DFT results

ScAg$_3$Y$_2$Te$_6$ (C2/m, monoclinic) | r2SCAN+rVV10 shifted to the HSE06 gap | calculated onset–gap separation (E$_{onset}$ − E$_{gap}$) 0.76 eV | E$_{onset}$ (direct absorption, α = 10/μm) 2.20 eV | α at 589 nm (direct transitions only) 7.2 per μm | limiting efficiency of a 0.5-micrometre-thick solar cell based on the direct absorption spectrum 13.8 %
Mo$_2$ZrO$_8$ (C2/m, monoclinic), substitutional F on the O site, 4i site at (0.39, 0, 0.63), under the growth conditions most favorable for the defect | r2SCAN+rVV10 with HSE06 band edges (remark: further charges may be stable) | formation energy (E$_F$ = E$_g$/2) -0.26 eV
CaSc5Al3 (P63/mcm) | r2SCAN meta-GGA | mean-field ordering temperature 132 K | asymptotic Curie temperature 132 K | total magnon bandwidth W$_{mag}$ 181 meV
AlNiLa$_2$O$_6$ (R$\bar{3}$, rhombohedral) | HSE06 hybrid DFT | N(E) within ~0.2 eV of E$_F$ 0.210 states/eV per atom | degree of spin polarisation around E$_F$ 100 % | largest local magnetic moment (spin contribution) 1.200 μ_B
Co$_8$MgCu$_3$O$_{16}$ (C222, orthorhombic) | r2SCAN+U | B$_0$ 208 GPa
RhMgBa$_2$O$_6$ (Fm$\bar{3}$m, cubic) | DFT (PBEsol) (remark: not the ground state) | formation enthalpy -2.10 eV per atom
LN-type SnZnO$_3$ | HSE06 hybrid DFT | mean atomic volume 11.2 Å3/atom
IrCuBa$_2$O$_6$ (I4/m, tetragonal) | r2SCAN meta-GGA | E$_{hull}$ 14 meV atom⁻¹ | cohesive energy (E$_{coh}$) 5.01 eV per atom | ρ 7.81 g/cm³ | formation energy with SOC -1.802 eV per atom
MgAs$_4$ (P4$_1$2$_1$2, tetragonal), electrons | r2SCAN + SOC (remark: The undoped crystal's own electrons and holes change the coefficient by 10 μV/K or more up to 10¹⁸ per cm³ at 900 K, and the second set's often at heavier doping and lower temperature too. Those values hang on the gap, and on giving electrons and holes the same relaxation time. r2SCAN usually makes a gap too narrow. HSE06 gives these bands a gap of 1.45 eV) | Seebeck coefficient at 300 K and a carrier concentration of 1e+18 cm⁻³ -585 uV/K | Seebeck coefficient at 300 K and a carrier concentration of 1e+19 cm⁻³ -387 uV/K | Seebeck coefficient at 300 K and a carrier concentration of 1e+20 cm⁻³ -193 uV/K | Seebeck coefficient at 300 K and a carrier concentration of 1e+21 cm⁻³ -56 uV/K
Pt$_3$MnO$_6$ (Cmmm, orthorhombic) | MGGAC (remark: not the ground state) | largest local magnetic moment (spin contribution) 4.557 μ_B
CrKSe$_2$ (R$\bar{3}$m, rhombohedral) | r2SCAN meta-GGA | net magnetic moment μ 0.75 μB per atom; vs experiment: saturation moment per atom 0.6825 μB (in a saturating field, 2 K, vibrating-sample magnetometry)
CoAuF6 (P-1), (111) surface, ending in F (out of CoAuF2) over half a plane of F, half a plane of F, CoAuF (out of CoAuF2) and 2 F, from the bulk band edges | HSE06 hybrid DFT | CBM depth below vacuum 7.46 eV
A15 AuNb$_3$, -1.5% isotropic strain within the (111) plane | DFT (PBEsol) (remark: without LO-TO splitting) | highest Γ-point phonon frequency 245 1/cm
Ru$_3$LaB$_2$ (P6/mmm, hexagonal) | r2SCAN meta-GGA | B$_0$ 222 GPa
Na5AuO4 (C2/m), at 300 K | r2SCAN meta-GGA | phonon frequency below which 50% of the heat is carried 61 1/cm | phonon frequency below which 90% of the heat is carried 191 1/cm
C$_7$H$_6$BNO$_2$ (P2$_1$/c, monoclinic) | r2SCAN+rVV10 shifted to the HSE06 gap | E$_{onset}$ (direct absorption, α = 1/μm) 4.61 eV | calculated onset–gap separation (E$_{onset}$ − E$_{gap}$) 0.23 eV | E$_{onset}$ (direct absorption, α = 10/μm) 4.65 eV | α at 589 nm (direct transitions only) 0.00 per μm | limiting efficiency of a 0.5-micrometre-thick solar cell based on the direct absorption spectrum 0.0 %
CoMnO$_4$ (C2/m, monoclinic), sheet, 1-layer | r2SCAN+D3(BJ) | formation enthalpy -1.44 eV per atom
MgBi$_2$S$_4$ (C2/m, monoclinic) | r2SCAN + SOC | undoped electrical conductivity over relaxation time at 900 K 0.0012 ×10¹⁸ per Ω m s
Mg$_3$Lu$_6$O$_2$N$_2$Se$_6$F$_2$ (P$\bar{1}$, triclinic) | HSE06 hybrid DFT | calculated energy gap 3.28 eV
La4Bi2PSe (P2/m) | r2SCAN+rVV10 | principal EFG component V$_{zz}$ at the P site -0.57 ×10²¹ V/m² | asymmetry parameter of the electric field gradient at P 0.51 | principal EFG component V$_{zz}$ at the Se site -2.22 ×10²¹ V/m² | asymmetry parameter of the electric field gradient at Se 0.42
tetragonal ZrO$_2$(001)/LaBO$_3$(101) interface | r2SCAN+rVV10 | work of separation 1.46 J/m^2 | shortest interatomic distance across the interface 1.55 Å | interfacial dipole energy 1.33 eV
Sn$_4$Au$_3$AgSr$_2$ (P$\bar{4}$m2, tetragonal) | r2SCAN meta-GGA | plasma energy 5.09 eV | √⟨v_F²⟩ 8.39 ×10⁵ m/s | λ × ρ$_0$ 16.4 ×10⁻¹⁶ Ω m² | minimum plasma frequency 4.50 eV | largest principal plasma frequency 5.36 eV | figure of merit ρλ along the optimal transport axis 14.4 ×10⁻¹⁶ Ω m²
Y$_3$Si (Pnma, orthorhombic), (001) face, terminated by 2 Y, with Y beneath | r2SCAN meta-GGA | vertical relaxation of surface yttrium (negative towards the centre of the slab) -0.12 Å
huntite-type YGa$_3$B$_4$O$_{12}$ (R32, rhombohedral) | r2SCAN meta-GGA | vibrational Helmholtz energy A$_{vib}$ at 50 K 101 meV atom⁻¹ | vibrational Helmholtz energy A$_{vib}$ at 100 K 100 meV atom⁻¹ | vibrational Helmholtz energy A$_{vib}$ at 200 K 94 meV atom⁻¹ | vibrational Helmholtz energy A$_{vib}$ at 298 K 82 meV atom⁻¹ | vibrational Helmholtz energy A$_{vib}$ at 600 K 17 meV atom⁻¹ | vibrational Helmholtz energy A$_{vib}$ at 1000 K -121 meV atom⁻¹